We ran PBEsol on Cs2PdI6 (Fm-3m) and found that its lowest optical phonon at the zone centre (negative if imaginary) is 30.59 cm⁻¹, its mean linear thermal expansion coefficient at 300 K is 40.98 10⁻⁶/K, its mean Grüneisen parameter at 300 K is 1.416, its heat capacity at constant pressure at 300 K is 232.65 J/(mol K) and its entropy at 298.15 K is 498.87 J/(mol K).

When zinc blende copper(I) iodide (CuI) (at 0.5 gigapascals) is calculated with PBEsol, the mean linear thermal expansion coefficient at 300 K is 12.03 10⁻⁶/K, the mean Grüneisen parameter at 300 K is 1.220, the heat capacity at constant pressure at 300 K is 49.14 J/(mol K) and the entropy at 298.15 K is 88.18 J/(mol K). Measurements on CuI (F-43m) at ambient pressure find a linear thermal expansion coefficient of 19.2 10⁻⁶/K and a heat capacity of 54.06 J/(mol K) (powder, 298.15 K, low-temperature data of King et al.). Measurements on CuI (zincblende, F-43m) at ambient pressure find a standard entropy of 96.6 J/(mol K).

We ran PBEsol+DMFT on Ta3W2Ru (P4/mmm) and found that its electronic heat capacity coefficient γ is 7.458 mJ/(mol K²).

When Al3Pt2Hf (Pmc21, No. 26) is calculated with r2SCAN, the energy above hull is 101 meV/atom, the cohesive energy is 5.70 eV/atom, the states at Fermi level is 0.39 per eV per atom, the unenhanced Sommerfeld coefficient is 5.52 mJ/(mol K²), the density is 10.78 g/cm³ and the formation energy with spin-orbit coupling is -0.953 eV/atom.

When β-gallium(II) sulfide (GaS) is calculated with r2SCAN+rVV10, the vibrational entropy (50 K) is 6.0 J/(mol K), the vibrational entropy (100 K) is 18.2 J/(mol K), the vibrational entropy (200 K) is 40.6 J/(mol K), the vibrational entropy (298 K) is 57.4 J/(mol K), the vibrational entropy (600 K) is 90.2 J/(mol K) and the vibrational entropy (1000 K) is 115.2 J/(mol K). In experiments on it, the standard entropy is 13.8 cal/(mol K) (298 K).

We ran r2SCAN on alpha-stannous fluoride (SnF2) (C2/c, No. 15) and found that its isochoric heat capacity (50 K) is 24.6 J/(mol K), its isochoric heat capacity (100 K) is 44.7 J/(mol K), its isochoric heat capacity (200 K) is 62.4 J/(mol K), its isochoric heat capacity (298 K) is 68.4 J/(mol K), its isochoric heat capacity (600 K) is 73.2 J/(mol K) and its isochoric heat capacity (1000 K) is 74.1 J/(mol K). Experiment gives it a heat capacity of 72.4 J/(mol K) (298.15 K).

When NiGeTe (Pmn21) is calculated with r2SCAN, the energy above hull is 61 meV/atom, the cohesive energy is 3.75 eV/atom, the states at Fermi level is 0.39 per eV per atom, the unenhanced Sommerfeld coefficient is 2.79 mJ/(mol K²), the density is 7.50 g/cm³ and the formation energy with spin-orbit coupling is -0.143 eV/atom.

When VBiSe4 (C2/m, No. 12) is calculated with PBEsol+DMFT, the electronic heat capacity coefficient γ is 10.470 mJ/(mol K²).

We ran r2SCAN on tetratin triphosphide (Sn4P3) (R-3m, No. 166) and found that its vibrational entropy (50 K) is 35.7 J/(mol K), its vibrational entropy (100 K) is 100.8 J/(mol K), its vibrational entropy (200 K) is 198.8 J/(mol K), its vibrational entropy (298 K) is 263.2 J/(mol K), its vibrational entropy (600 K) is 382.2 J/(mol K) and its vibrational entropy (1000 K) is 470.4 J/(mol K).

When calcium magnesium silicide (CaMgSi) (Pnma, No. 62) is calculated with PBEsol, the lowest optical phonon at the zone centre (negative if imaginary) is 119.8 cm⁻¹, the mean linear thermal expansion coefficient at 300 K is 14.45 10⁻⁶/K, the mean Grüneisen parameter at 300 K is 1.352, the heat capacity at constant pressure at 300 K is 69.99 J/(mol K) and the entropy at 298.15 K is 83.46 J/(mol K).

We ran r2SCAN on AlZnLa2 (Pmm2, No. 25) and found that its energy above hull is 37 meV/atom, its cohesive energy is 3.59 eV/atom, its states at Fermi level is 0.76 per eV per atom, its unenhanced Sommerfeld coefficient is 7.16 mJ/(mol K²) and its density is 5.88 g/cm³.

When Ca8As5Se (I-4) is calculated with r2SCAN+rVV10, the energy above hull is 16 meV/atom, the cohesive energy is 4.05 eV/atom, the states at Fermi level is 0.46 per eV per atom, the unenhanced Sommerfeld coefficient is 15.1 mJ/(mol K²) and the density is 3.67 g/cm³.

We ran r2SCAN on PtRh5Mn6 (Immm, No. 71) and found that its energy above hull is 10 meV/atom, its cohesive energy is 4.83 eV/atom, its states at Fermi level is 0.52 per eV per atom, its unenhanced Sommerfeld coefficient is 14.8 mJ/(mol K²), its density is 10.15 g/cm³ and its formation energy with spin-orbit coupling is -0.470 eV/atom.

When Zr2VSe3S3 (P1, No. 1) is calculated with PBEsol+DMFT, the electronic heat capacity coefficient γ is 41.724 mJ/(mol K²).

When La4Pd2Au5 (P2/m) is calculated with r2SCAN, the energy above hull is 32 meV/atom, the cohesive energy is 4.60 eV/atom, the states at Fermi level is 0.63 per eV per atom, the unenhanced Sommerfeld coefficient is 16.4 mJ/(mol K²), the density is 10.74 g/cm³ and the formation energy with spin-orbit coupling is -0.870 eV/atom.

When Ga2La2Ge (Cmcm, No. 63) is calculated with r2SCAN, the energy above hull is 10 meV/atom, the cohesive energy is 4.35 eV/atom, the states at Fermi level is 0.39 per eV per atom, the unenhanced Sommerfeld coefficient is 4.60 mJ/(mol K²) and the density is 6.50 g/cm³.